First-principles data

- BaAgAs in P6_3/mmc: PET-OMAD-S (machine-learned potential) minimum optical phonon frequency ω_min at the Γ point (imaginary modes negative) 62.43 cm⁻¹, directionally averaged linear coefficient of thermal expansion (CTE) at 300 K 17.83 ppm/°C, linear thermal expansion coefficient perpendicular to the c axis at 300 K 8.648 ppm/°C, linear thermal expansion coefficient parallel to the c axis at 300 K 36.19 ppm/°C, mode-averaged Grüneisen parameter at T = 300 K 1.641, heat capacity Cp at 300 K 75.06 J/(mol K)
- 2H-indium monoarsenide (InAs): DFT-PBEsol minimum optical phonon frequency ω_min at the Γ point (imaginary modes negative) 36.73 cm⁻¹, directionally averaged linear coefficient of thermal expansion (CTE) at 300 K 4.786 ppm/°C, linear thermal expansion coefficient perpendicular to the c axis at 300 K 4.602 ppm/°C, linear thermal expansion coefficient parallel to the c axis at 300 K 5.154 ppm/°C, mode-averaged Grüneisen parameter at T = 300 K 0.568, heat capacity Cp at 300 K 47.70 J/(mol K) [experiment: InAs (F-43m): linear thermal expansion coefficient 5.3 10⁻⁶/K (298 K), Grüneisen parameter 0.57 (high-temperature value, thermal expansion); InAs (cubic, F-43m): heat capacity 47.78 J/(mol K); InAs (zincblende, F-43m): linear thermal expansion coefficient 5.19 10⁻⁶/K, linear thermal expansion coefficient 4.52 10⁻⁶/K (300 K)]
- In3P2As in I-4m2: DFT-PBEsol minimum optical phonon frequency ω_min at the Γ point (imaginary modes negative) 51.39 cm⁻¹, directionally averaged linear coefficient of thermal expansion (CTE) at 300 K 4.739 ppm/°C, mode-averaged Grüneisen parameter at T = 300 K 0.614, heat capacity Cp at 300 K 138.54 J/(mol K), S(298.15 K) 207.54 J/(mol K)
- Ruddlesden-Popper dibarium stannate (Ba2SnO4) in I4/mmm: PET-OMAD-S (machine-learned potential) minimum optical phonon frequency ω_min at the Γ point (imaginary modes negative) 88.41 cm⁻¹, directionally averaged linear coefficient of thermal expansion (CTE) at 300 K 11.93 ppm/°C, mode-averaged Grüneisen parameter at T = 300 K 1.693, heat capacity Cp at 300 K 153.16 J/(mol K), S(298.15 K) 195.79 J/(mol K)
- GeSi5 in I-4m2: DFT-PBEsol minimum optical phonon frequency ω_min at the Γ point (imaginary modes negative) 108.3 cm⁻¹, directionally averaged linear coefficient of thermal expansion (CTE) at 300 K 2.887 ppm/°C, mode-averaged Grüneisen parameter at T = 300 K 0.466, heat capacity Cp at 300 K 123.24 J/(mol K), S(298.15 K) 129.72 J/(mol K)
- NbTaMo2 in Cmmm: PET-OMAD-S (machine-learned potential) minimum optical phonon frequency ω_min at the Γ point (imaginary modes negative) 87.34 cm⁻¹, directionally averaged linear coefficient of thermal expansion (CTE) at 300 K 6.104 ppm/°C, mode-averaged Grüneisen parameter at T = 300 K 1.605, heat capacity Cp at 300 K 95.00 J/(mol K), S(298.15 K) 128.08 J/(mol K)
- defect chalcopyrite cadmium indium telluride (CdIn2Te4) in I-4: PET-OMAD-S (machine-learned potential) minimum optical phonon frequency ω_min at the Γ point (imaginary modes negative) 45.65 cm⁻¹, directionally averaged linear coefficient of thermal expansion (CTE) at 300 K 12.21 ppm/°C, mode-averaged Grüneisen parameter at T = 300 K 0.797, heat capacity Cp at 300 K 171.78 J/(mol K), S(298.15 K) 330.54 J/(mol K)
- dolomite (CaMgC2O6), 4 GPa: DFT-PBEsol minimum optical phonon frequency ω_min at the Γ point (imaginary modes negative) 140.9 cm⁻¹, directionally averaged linear coefficient of thermal expansion (CTE) at 300 K 6.279 ppm/°C, mode-averaged Grüneisen parameter at T = 300 K 0.824, heat capacity Cp at 300 K 154.4 J/(mol K), S(298.15 K) 151.6 J/(mol K) [experiment: CaMgC2O6 (R-3) at ambient pressure: Grüneisen parameter 1.087 (single crystal, 298 K, thermodynamic, with Hill average bulk modulus), heat capacity 157.5 J/(mol K) (298.15 K, evaluated compilation); CaMgC2O6 (dolomite, R-3) at ambient pressure: standard entropy 155.18 J/(mol K) (298 K); CaMgC2O6 (dolomite, ordered, R-3) at ambient pressure: linear thermal expansion coefficient 14 10⁻⁶/K (powder, 298 to 1000 K, high P-T synchrotron X-ray diffraction)]